Simulation summary

Q: What does r²SCAN+SOC give for orthorhombic ordered WSi₀.₇₅Ge₁.₂₅ (Imm2, no. 44) (pressure: 15 GPa)?
A: The volume is 13.5 Å³ per atom.

Experiment gives unstrained CsK2ScP2O8 (P-3m1) a volume of 14.72 Å³/atom (293 K, diffraction).
Task: estimate the HSEsol result for trigonal CsK₂ScP₂O₈ (P3̄m1, no. 164) (under uniaxial strain of -2.4% in the [112̄0] direction).
Answer: volume 14.3 Å³ per atom

As measured, unstrained Si (Fd-3m) has a volume of 20.02 Å³/atom (diffraction).
Task: estimate the PBEsol result for monoclinic Si (C2/m, no. 12) (under uniaxial strain of -1% in the [100] direction).
Answer: volume 20.7 Å³ per atom

In experiments on unstrained Sn (I41/amd), the volume is 27.05 Å³/atom (diffraction).
Q: What does PET-OMat-S (machine-learned potential) give for beta-Sn (under uniaxial strain of +1.5% in the [110] direction)?
A: The volume is 28.6 Å³ per atom.

Q: What does SCAN+rVV10 give for orthorhombic ordered Sn₀.₇₅Si₀.₂₅O₂ (Cmmm, no. 65)?
A: The volume is 10.9 Å³ per atom.

Q: What does SCAN give for hexagonal TaMoC₂ (P6̄, no. 174)?
A: The volume is 11.5 Å³ per atom.

Experimentally, ZrSi (Cmcm) has a volume of 17.49 Å³/atom (diffraction).
Q: What does r²SCAN give for β-ZrSi?
A: The volume is 17.6 Å³ per atom.

Task: estimate the r²SCAN+rVV10 result for rhombohedral SbAs (R3̄m, no. 166).
Answer: volume 26.1 Å³ per atom

Q: What does r²SCAN give for rhombohedral BeCd₃TeS₃ (R3m, no. 160) (remark: doubtful: two programs disagree under PBEsol)?
A: The volume is 24.3 Å³ per atom.

Task: estimate the r²SCAN result for tetragonal Zr₃NbZn₄ (P4/mmm, no. 123).
Answer: volume 17.8 Å³ per atom

Task: estimate the r²SCAN result for tetragonal Ce₄CmO₁₀ (I4/mmm, no. 139).
Answer: volume 13.3 Å³ per atom

Q: What does r²SCAN give for Co8Pt3 (C2/m)?
A: The volume is 12.2 Å³ per atom.

Task: estimate the r²SCAN result for tetragonal Hg₂Mg₃S₄Se (I4̄m2, no. 119).
Answer: volume 24.6 Å³ per atom

Q: What does r²SCAN give for BiScTe3 (R3m)?
A: The volume is 33.4 Å³ per atom.

Task: estimate the r²SCAN result for Ti3Nb2Sb (Amm2).
Answer: volume 18.3 Å³ per atom

As measured, Se (R-3) at ambient pressure has a volume of 27.51 Å³/atom (diffraction).
Task: estimate the rVV10 result for rhombohedral Se (R3̄, no. 148) (pressure: 6 GPa).
Answer: volume 23.0 Å³ per atom

Q: What does r²SCAN give for rhombohedral CaGa₂SnO₆ (R3̄, no. 148)?
A: The volume is 12.9 Å³ per atom.

Q: What does r²SCAN give for cubic ScPdPtGa (F4̄3m, no. 216)?
A: The volume is 16.0 Å³ per atom.

Task: estimate the r²SCAN+rVV10 result for monoclinic Tl₃Sr₂NpS₆ (C2/m, no. 12).
Answer: volume 27.6 Å³ per atom

Task: estimate the r²SCAN result for tetragonal MgTa₂N₄ (P4₁2₁2, no. 92).
Answer: volume 12.2 Å³ per atom

Task: estimate the r²SCAN+U result for CaMg14CrO16 (Pmmm).
Answer: volume 9.7 Å³ per atom

Q: What does HSE06 give for monoclinic Ba₂Ca₂SnTe₅ (C2, no. 5)?
A: The volume is 37.4 Å³ per atom.

Measurements on SbCl5 (P21/c) find a volume of 27.27 Å³/atom (diffraction).
Task: estimate the LDA result for monoclinic SbCl₅ (P2₁/c, no. 14).
Answer: volume 24.8 Å³ per atom

Task: estimate the r²SCAN+D3(BJ) result for trigonal TiPtS₂Se₂ (P3m1, no. 156).
Answer: volume 20.6 Å³ per atom

Q: What does r²SCAN+rVV10 give for Cd2Sb2AsI (C2/c)?
A: The volume is 30.6 Å³ per atom.

Q: What does r²SCAN give for tetragonal Sr₂Pt₄BiSb₃ (P4̄m2, no. 115)?
A: The volume is 23.9 Å³ per atom.

Task: estimate the HSE06 result for orthorhombic HfZr₅GaSb₂ (Amm2, no. 38) (under biaxial strain of -2% in the (001) plane).
Answer: volume 21.1 Å³ per atom

Q: What does r²SCAN+rVV10 give for FrAuSiS3 (C2/m)?
A: The volume is 28.6 Å³ per atom.

Task: estimate the SevenNet-l3i5 (machine-learned potential) result for tetragonal CsNa₃La₂Ru₂O₁₂ (P4̄m2, no. 115).
Answer: volume 15.7 Å³ per atom

Q: What does r²SCAN+D3(BJ) give for monoclinic Sr₂K₃TlO₄ (Cm, no. 8)?
A: The volume is 20.9 Å³ per atom.

Q: What does PBEsol give for monoclinic AuZrPO₅ (C2/c, no. 15)?
A: The volume is 13.9 Å³ per atom.

Q: What does PBEsol give for tetragonal MgRhNi₂C (P4/mmm, no. 123)?
A: The volume is 11.5 Å³ per atom.